Calculations on triclinic C₄H₁₅N₅O₅S [P-1] with r2SCAN+SOC yield a VB spin splitting of 0.00 meV, a valence-band spin-splitting constant of 0.00 eV Å, a conduction-electron spin splitting of 0.00 meV and a conduction-band spin-splitting coefficient α of 0.00 eV Å.
With r2SCAN meta-GGA, we obtain for BaLaBi [I4/mmm] a bulk elastic modulus of 31 GPa.
Calculations on tetragonal Cu₂InAlSe₄ [I-4] (ε_biax = +0.75% in the (001) plane) with DFT-LDA yield a volume of 22.1 Å³ per atom.
Calculations on fluorine substituting for oxygen (F_O) in cristobalite-like BPO₄ with r2SCAN with HSE06 band edges yield a (−/+) defect level above the top of the valence band of 5.46 eV and a (−/+) defect level below the bottom of the conduction band of 4.06 eV.
With HSE06+SOC, we obtain for monoclinic La₃Ge₃Cl₂ [C2/m] an intrinsic Seebeck coefficient along the least conductive principal axis at 300 K of -3 μV K⁻¹, an intrinsic Seebeck coefficient along the least conductive principal axis at 600 K of -4 μV K⁻¹ and an intrinsic Seebeck coefficient along the least conductive principal axis at 900 K of -5 μV K⁻¹.
With r2SCAN meta-GGA, we obtain for tetragonal Ti₂Mn₂RhIrAl₂ [P-4m2] an average Bader charge of Ti of 1.39 e, an average Bader charge of Mn of -0.33 e, an average Bader charge of Rh of -2.31 e, an average Bader charge of Ir of -3.15 e and an average Bader charge of Al of 1.66 e.
Calculations on orthorhombic Cu₂HgSiSe₂S₂ [Fmm2] with DFT (PBEsol) yield a volume of 20.4 Å³ per atom.
Calculations on the (110) surface of MgRuIrGe [F-43m] (4.3 Å film) with r2SCAN meta-GGA yield a ⟨d_NN⟩ of 2.603 Å, a slab thickness between the outermost nuclei of 3.150 Å and a closest atom–atom distance of 2.546 Å.
With SG4, we obtain for Cd5Pb3S7Te [Cm] a volume of 26.8 Å³ per atom.
With DFT (PBEsol), we obtain for trigonal SrLaPd₂As₂ [P-3m1] an elastic constant C33 of 107.0 GPa, an elastic constant C44 of 33.77 GPa, a Poisson's ratio (Voigt–Reuss–Hill average) of 0.319, a longitudinal acoustic velocity (polycrystalline average) of 4.241 km s⁻¹, a polycrystalline transverse sound velocity of 2.185 km s⁻¹ and a Debye temperature Θ_D from the average sound velocity of 258.4 K.
With r2SCAN meta-GGA, we obtain for tetragonal Mg₃Ta₃W₂Au₄ [P4/mmm] a volume of 17.4 Å³ per atom.
Calculations on BaAl2S4 [P4/nbm] with r2SCAN meta-GGA yield a volume of 25.8 Å³ per atom.
With rev-vdW-DF2, we obtain for Bi2Te [P-3m1] a magnetic moment per atom of 0.00 μB/atom.
Calculations on rhombohedral SrGe(BO₃)₂ [R-3] (300 K) with r2SCAN meta-GGA yield a single-grain lattice thermal conductivity κ_l (a axis, 100 nm grain) of 7.3 W/(m·K), a b-axis κ_ph within one 100 nm crystallite of 7.3 W/(m·K) and a lattice contribution to the thermal conductivity along c within one grain of size 100 nm of 3.8 W/(m·K).
Measurements on Pt2Sn3 (P63/mmc) find a volume of 21.08 Å³/atom (diffraction). Calculations on rhombohedral Pt₂Sn₃ [R-3c] with MACE-MPA-0 (machine-learned potential) yield a volume of 23.6 Å³ per atom.
In experiments on BaWO4 (I41/a), the highest zone-centre phonon is 926 cm⁻¹ (scheelite, single crystal, 300 K, Raman scattering). Calculations on scheelite-type BaWO₄ [I4₁/a] with B3LYP (remark: without LO-TO splitting) yield a highest-frequency Γ mode without LO–TO splitting of 937 1/cm.
With r2SCAN meta-GGA, we obtain for monoclinic In₃GaTeSeS₂ [Pm] ((2,2) superlattice) (remark: doubtful: it includes the strain energy of another functional's geometry) an E_form of -0.57 eV/atom.
With r2SCAN meta-GGA, we obtain for tetragonal Hf₂TaRh [P4/mmm] an unsigned quadrupole coupling constant (QCC) of Ta of 2046 MHz, a highest ν_NQR(Ta) of 438 MHz, an EFG V_zz (Rh) of -5.69 ×10²¹ V/m² and a η_Q(Rh) of 0.00.
Calculations on MoRhPt3 [Cm] with r2SCAN meta-GGA yield a calculated bandgap energy of 0.00 eV.
With HSE06 hybrid DFT, we obtain for rhombohedral PbMo(BO₃)₂ [R-3] a max abs(m) in Mo atomic spheres of 1.15 μB.
With r2SCAN+U, we obtain for rhombohedral NiSnO₃ [R3c] a per-axis rms displacement of Ni atoms from equilibrium at 0 K of 0.038 Å, a per-axis rms displacement of Sn atoms from equilibrium at 0 K of 0.029 Å and a per-axis rms displacement of O atoms from equilibrium at 0 K of 0.052 Å.
With r2SCAN meta-GGA, we obtain for orthorhombic Pd₅Pt₂Al [Pbam] an EFG V_zz (Al) of -0.48 ×10²¹ V/m², a η_Q(Al) of 0.99, an unsigned quadrupole coupling constant (QCC) of Al of 1.70 MHz and a highest ν_NQR(Al) of 0.450 MHz.
Calculations on monoclinic La₁₂Ir₅Pt₂ [C2/m] with r2SCAN meta-GGA yield a ⟨V_Bader⟩(La) of 28.1 Å3, a ⟨V_Bader⟩(Ir) of 37.5 Å3 and a ⟨V_Bader⟩(Pt) of 34.0 Å3.
Calculations on rhombohedral CaCd₃Ru₂Zn₆ [R3m] with PET-OMAD-S (machine-learned potential) yield a bulk elastic modulus of 102 GPa.
With r2SCAN+rVV10, we obtain for orthorhombic LiBaDyTe₃ [Cmcm] (remark: 4f levels left out) an energy above the hull (EAH) of 0.0 meV/atom, a D_calc of 5.99 g/cm3 and a SOC-corrected formation energy of -1.728 eV/atom.
With r2SCAN+U, we obtain for Sr2CrHfO6 [I4/m] a bulk elastic modulus of 177 GPa.
Calculations on tetragonal La₂Pd₃Ga₄Si [P-4m2] with r2SCAN meta-GGA yield an ε_1 at 633 nm of -6.0 and an ε_2 at 633 nm of 18.
Calculations on hexagonal CeNiSi [P6₃/mmc] with DFT (PBEsol) yield an index of refraction n for 193 nm light of 1.972 and an extinction coefficient κ (λ = 193 nm) of 2.080.
Calculations on monoclinic LiFeGe₂O₆ [C2/c] with HSE06 hybrid DFT yield an ε_inf of 3.63, a refractive index n of 1.91, a birefringence of 0.044, a reflectance R (hν < E_g) of 0.097 and an electronic polarisability of 12.2 Å³ per formula unit.
With r2SCAN meta-GGA, we obtain for NaZrTi6N8 [Fm-3m] a volume of 10.0 Å³ per atom.
With HSE06 hybrid DFT, we obtain for monoclinic SbS₂ [P2₁] a calculated minimum direct band gap of 1.81 eV.
Calculations on BaNiScS3 [P-1] with r2SCAN meta-GGA yield an elastic stiffness C45 of 0.3 GPa, an elastic stiffness C46 of -0.9 GPa and an elastic stiffness C56 of 0.9 GPa.